| Element | First electron affinity (kJ/mol) |
|---|---|
| copper | 119 |
| zinc | unbound |
| gallium | 29 |
| germanium | 119 |
| arsenic | 78 |
| selenium | 195 |